{"compound": "Cr2VO3(OH)3", "space_group": "Cm", "method": "r²SCAN+U+rVV10", "cell volume per atom [Å³ per atom]": 8.8}
{"compound": "zinc-blende GaSb", "space_group": "F-43m", "method": "PBEsol", "cell volume per atom [Å³ per atom]": 28.6}
{"compound": "La2SbO2", "space_group": "I4/mmm", "method": "PBE", "cell volume per atom [Å³ per atom]": 23.3}
{"compound": "orthorhombic DyNiGe", "space_group": "Pnma", "method": "PBE", "cell volume per atom [Å³ per atom]": 17.8}
{"compound": "ZnAl2O4 spinel", "method": "rigid-ion Morse (force field)", "cell volume per atom [Å³ per atom]": 9.3, "lab value": "volume = 9.46 Å³/atom (diffraction)"}
{"compound": "cubic LiPd7", "space_group": "Fm-3m", "method": "PBE", "cell volume per atom [Å³ per atom]": 15.0}
{"compound": "monoclinic Li2FeS2", "space_group": "C2/m", "method": "r2SCAN", "cell volume per atom [Å³ per atom]": 15.4}
{"compound": "Nb2C", "space_group": "P-3m1", "method": "PBEsol", "cell volume per atom [Å³ per atom]": 13.8}
{"compound": "monoclinic K2BrCl", "space_group": "Cm", "method": "HSEsol", "cell volume per atom [Å³ per atom]": 32.9}
{"compound": "orthorhombic KrCl2", "space_group": "Ibam", "method": "r²SCAN+D3", "cell volume per atom [Å³ per atom]": 36.7}
{"compound": "CsBa2Cr2F9", "space_group": "C2", "method": "r²SCAN+U", "cell volume per atom [Å³ per atom]": 15.8}
{"compound": "tetragonal LiBSiO4", "space_group": "I-4", "system": "at 15 GPa", "method": "PET-OMat-S (machine-learned potential)", "cell volume per atom [Å³ per atom]": 8.6, "lab value": "LiBSiO4 (I-4) at ambient pressure: volume = 9.29 Å³/atom (diffraction)"}
{"compound": "cubic Nb3Au", "space_group": "Pm-3n", "method": "rSCAN", "cell volume per atom [Å³ per atom]": 17.9, "lab value": "volume = 17.56 Å³/atom (diffraction)"}
{"compound": "monoclinic HgBO2", "space_group": "P2_1/c", "method": "r²SCAN+rVV10", "cell volume per atom [Å³ per atom]": 14.1}
{"compound": "monoclinic Bi3Al2Te3Br9", "space_group": "Cm", "method": "r²SCAN+D4", "cell volume per atom [Å³ per atom]": 36.2}
{"compound": "MgZnO2", "space_group": "R3m", "system": "+1.5% uniaxial strain along [11-20]", "method": "PBEsol", "cell volume per atom [Å³ per atom]": 11.9}
{"compound": "orthorhombic K2NiP2", "space_group": "Pnma", "method": "r2SCAN", "cell volume per atom [Å³ per atom]": 24.4, "lab value": "K2NiP2 (Cmcm): volume = 24.76 Å³/atom (diffraction)"}
{"compound": "orthorhombic Mn3FeCrS5", "space_group": "C222_1", "method": "r²SCAN+rVV10", "cell volume per atom [Å³ per atom]": 20.2}
{"compound": "monoclinic MgZr2S4", "space_group": "P2/m", "method": "PBEsol", "cell volume per atom [Å³ per atom]": 19.4}
{"compound": "rhombohedral CoTiF6", "space_group": "R-3", "method": "r2SCAN", "cell volume per atom [Å³ per atom]": 13.0}
{"compound": "orthorhombic InCl", "space_group": "Cmcm", "method": "PBE", "cell volume per atom [Å³ per atom]": 30.4, "lab value": "InCl (P213): volume = 29.56 Å³/atom (diffraction)"}
{"compound": "rhombohedral CoO(OH)", "space_group": "R3m", "method": "r²SCAN+U", "cell volume per atom [Å³ per atom]": 7.7, "lab value": "CoO(OH) (P63/mmc): volume = 7.77 Å³/atom (diffraction)"}
{"compound": "orthorhombic Y2ScPt3", "space_group": "Immm", "method": "r2SCAN", "cell volume per atom [Å³ per atom]": 20.5}
{"compound": "Rb2NaTlF6", "space_group": "Fm-3m", "method": "r²SCAN0", "cell volume per atom [Å³ per atom]": 16.7}
{"compound": "Li2VIO7", "space_group": "P-1", "method": "r²SCAN+U", "cell volume per atom [Å³ per atom]": 11.9}
{"compound": "Ti3NbSb4", "space_group": "P-3m1", "method": "r2SCAN", "cell volume per atom [Å³ per atom]": 22.1}
{"compound": "hexagonal ZrBr2", "space_group": "P6_3/mmc", "method": "rev-vdW-DF2", "cell volume per atom [Å³ per atom]": 24.8}
{"compound": "hexagonal KMnH3", "space_group": "P6_3/mmc", "method": "r²SCAN+rVV10", "cell volume per atom [Å³ per atom]": 13.0}
{"compound": "rhombohedral Rb(AsF3)(BF4)", "space_group": "R3", "method": "r2SCAN", "cell volume per atom [Å³ per atom]": 16.4}
{"compound": "tetragonal InGa3As4", "space_group": "P-4m2", "method": "PET-OMAD-S (machine-learned potential)", "cell volume per atom [Å³ per atom]": 24.0}
{"compound": "rock-salt MgS", "method": "PBEsol", "cell volume per atom [Å³ per atom]": 17.4, "lab value": "volume = 17.61 Å³/atom (diffraction)"}
{"compound": "monoclinic Na9(N3)Cl8", "space_group": "C2/m", "method": "r2SCAN", "cell volume per atom [Å³ per atom]": 20.8}